Calculated properties

Crystal; Space group; Case; Functional; Remark; Result; measured
Li3USn2Se6; C2/m; -; DFT-r2SCAN; -; "energy above hull (E_hull) 34 meV per atom; cohesive energy (E_coh) 3.74 eV/atom; calculated density 5.54 g cm⁻³; formation energy with SOC -1.090 eV/atom"; -
Sr9Cu2Zn4O14; C2/m; La_Sr defect, crystallographic site 4i, (x, y, z) = (0.19, 0, 0.73); DFT-HSE06; -; "trap level E_t − E_v (−/+) 3.28 eV; trap depth E_c − E_t (−/+) 0.35 eV"; -
ordered Nb0.4Ta0.6; C2/m; -; DFT-r2SCAN; -; lowest zone-center optical phonon frequency (negative if imaginary) 71.99 cm⁻¹; -
Ta2Si/6H-SiC(0001) interface; -; -; r²SCAN with HSE06 band edges; this method failed its lab check; "Schottky barrier Φ_n 0.68 eV; Schottky barrier Φ_p 2.23 eV"; -
Cu2ZnGeSe2S2; Pmn21; H_i defect; r²SCAN with HSE06 band edges; -; "trap level E_t − E_v (−/+) 0.91 eV; trap depth E_c − E_t (−/+) 0.55 eV"; -
Rh2P(110) [Fm-3m]/Ag2SiO3(001) [P212121] junction; -; -; r²SCAN+rVV10; -; "closest atomic contact across the interface 2.06 angstrom; interface dipole (ID) -0.31 eV"; -
Li2Mn3Si2O8; P1; -; r²SCAN+U; -; "maximum local magnetic moment 4.10 μ_B; saturation magnetisation μ_0M_s 0.00 T; energy gain of the FM state over the most stable alternative spin configuration -34 meV per magnetic atom"; -
Y8GeP3S4; R-3m; -; DFT-r2SCAN; -; "real part of the dielectric function at 633 nm 3.7; imaginary part of the dielectric function at 633 nm 4.7"; -
Sr2Pb; Pnma; -; r²SCAN + SOC; The undoped crystal's own electrons and holes change the coefficient by 10 μV/K or more up to 10¹⁹ per cm³ at 600 K and up to 10²⁰ at 900 K, and the second set's often at heavier doping and lower temperature too. Those values, of which some even have their sign reversed, hang on the gap, and on giving electrons and holes the same relaxation time. r2SCAN usually makes a gap too narrow. HSE06 gives these bands a gap of 0.12 eV; "intrinsic a-axis conductivity per unit relaxation time (σ_a/τ) at T = 600 K 0.27 ×10¹⁸ per Ω m s; intrinsic a-axis conductivity per unit relaxation time (σ_a/τ) at T = 900 K 1.2 ×10¹⁸ per Ω m s; intrinsic σ/τ along b at 300 K 0.0045 ×10¹⁸ per Ω m s; intrinsic σ/τ along b at 600 K 0.27 ×10¹⁸ per Ω m s; intrinsic σ/τ along b at 900 K 1.5 ×10¹⁸ per Ω m s"; -
cubic BaF2; -; initial structure: fluorite; DFT-r2SCAN; -; atomic volume 20 Å^3/atom; volume = 19.86 Å³/atom (diffraction)
Np3O8F2; P-1; -; r²SCAN+rVV10; -; "effective density of states at the valence band edge at 300 K 5.9e+21 cm^-3; energy offset ΔE to the next same-spin valence band 0.05 eV; splitting between the highest spin-up and highest spin-down valence states 0.01 eV"; -
MgCuP; Pnma; -; HSE06 + SOC; -; "intrinsic a-axis conductivity per unit relaxation time (σ_a/τ) at T = 300 K 0.00013 ×10¹⁸ per Ω m s; intrinsic a-axis conductivity per unit relaxation time (σ_a/τ) at T = 600 K 0.045 ×10¹⁸ per Ω m s; intrinsic a-axis conductivity per unit relaxation time (σ_a/τ) at T = 900 K 0.41 ×10¹⁸ per Ω m s; intrinsic σ/τ along b at 300 K 0.00032 ×10¹⁸ per Ω m s; intrinsic σ/τ along b at 600 K 0.091 ×10¹⁸ per Ω m s; intrinsic σ/τ along b at 900 K 0.74 ×10¹⁸ per Ω m s"; -